Measured properties

- Ba14MnBi11 (I41/acd, 208 atoms per cell, diffraction): cell volume V (experimental) 8451 Å³, or 40.63 Å³ per atom
- Li3Pb (Fm-3m, 16 atoms per cell, 295 K, X-ray diffraction): cell volume V (experimental) 299 Å³, or 18.69 Å³ per atom
- Gd5Si3 (Mn5Si3 type, P63/mcm, Z = 2): cell volume V (experimental) 400.8 Å³, or 25.05 Å³ per atom
- CsVO3 (Pbcm, 20 atoms per cell, diffraction): cell volume V (experimental) 382.2 Å³, or 19.11 Å³ per atom
- C4H2Br3 (C2/c, 72 atoms per cell, 103 K, diffraction): cell volume V (experimental) 1250 Å³, or 17.36 Å³ per atom
- PbO (P4/nmm, Z = 2, 182 K, diffraction): cell volume V (experimental) 78.68 Å³, or 19.67 Å³ per atom
- CuC6O10N2H4 (C2/c, Z = 4, 293 K, diffraction): cell volume V (experimental) 939.4 Å³, or 10.21 Å³ per atom
- Yb2Ti2O7 (Fd-3m, 88 atoms per cell, diffraction): cell volume V (experimental) 1027 Å³, or 11.67 Å³ per atom
- Tm2O3 (D5_3 (bixbyite type), Ia-3, 80 atoms per cell, diffraction): cell volume V (experimental) 1171 Å³, or 14.64 Å³ per atom
- NbCrN (P4/nmm, 6 atoms per cell, diffraction): cell volume V (experimental) 68.17 Å³, or 11.36 Å³ per atom
- NaCl (Fm-3m, 8 atoms per cell, 298 K): cell volume V (experimental) 179.4 Å³, or 22.43 Å³ per atom
- Co2TiO4 (alloy, Fd-3m, Z = 8, 297 K, single-crystal neutron diffraction): cell volume V (experimental) 602.1 Å³, or 10.75 Å³ per atom
- CeRu4Sn6 (tetragonal, I-42m, Z = 2): cell volume V (experimental) 461.7 Å³, or 20.99 Å³ per atom
- Ti2Rh (MoSi2 type, I4/mmm, Z = 2, alloy with 30 at.% Rh): cell volume V (experimental) 91.86 Å³, or 15.31 Å³ per atom
- Ba2YbB2ClO6 (P21/m, Z = 2, diffraction): cell volume V (experimental) 376.8 Å³, or 15.70 Å³ per atom
- CaF2 (fluorite, Fm-3m, Z = 4): cell volume V (experimental) 163.7 Å³, or 13.64 Å³ per atom
- PtAs2 (C2, Pa-3, 12 atoms per cell): cell volume V (experimental) 211.7 Å³, or 17.64 Å³ per atom
- LaC2 (C11, CaC2 type, I4/mmm, 6 atoms per cell): cell volume V (experimental) 100.6 Å³, or 16.77 Å³ per atom
- Bi2CuO4 (P4/ncc, 28 atoms per cell, single crystal, powder X-ray diffraction with LaB6 standard): cell volume V (experimental) 420.4 Å³, or 15.02 Å³ per atom
- Hf2CuSb3 (P-4m2, 6 atoms per cell, diffraction): cell volume V (experimental) 132.2 Å³, or 22.03 Å³ per atom
- CsF (NaCl structure, Fm-3m, 8 atoms per cell, 298 K): cell volume V (experimental) 217.5 Å³, or 27.19 Å³ per atom
- FeF3 (VF3 type, R-3c, hexagonal axes, 24 atoms per cell): cell volume V (experimental) 312.5 Å³, or 13.02 Å³ per atom
- CoCO4N11H12 (P-1, Z = 2, 133 K, diffraction): cell volume V (experimental) 502.8 Å³, or 8.67 Å³ per atom
- GdMn2Ge2 (ThCr2Si2 type, I4/mmm, 10 atoms per cell, powder, X-ray diffraction): cell volume V (experimental) 177.1 Å³, or 17.71 Å³ per atom
- Ni3Sb (cubic, Fm-3m, 16 atoms per cell): cell volume V (experimental) 221.4 Å³, or 13.84 Å³ per atom
- C6H9O3N7 (P-1, 50 atoms per cell, 295 K, diffraction): cell volume V (experimental) 489.1 Å³, or 9.78 Å³ per atom
- CH2O2N6 (P-1, 44 atoms per cell, 293 K, diffraction): cell volume V (experimental) 507.8 Å³, or 11.54 Å³ per atom
- LaNi (Cmcm, 8 atoms per cell): cell volume V (experimental) 185.7 Å³, or 23.21 Å³ per atom
- RbH3Se2O6 (P212121, 48 atoms per cell, diffraction): cell volume V (experimental) 664.3 Å³, or 13.84 Å³ per atom
- TiFe2O4 (H1_1 (spinel type), Fd-3m, Z = 8, diffraction): cell volume V (experimental) 618.5 Å³, or 11.04 Å³ per atom
- Bi2Pt2O7 (pyrochlore, Fd-3m, 88 atoms per cell, powder): cell volume V (experimental) 1115 Å³, or 12.68 Å³ per atom
- V2O5 (Pmn21, 14 atoms per cell, diffraction): cell volume V (experimental) 177.9 Å³, or 12.71 Å³ per atom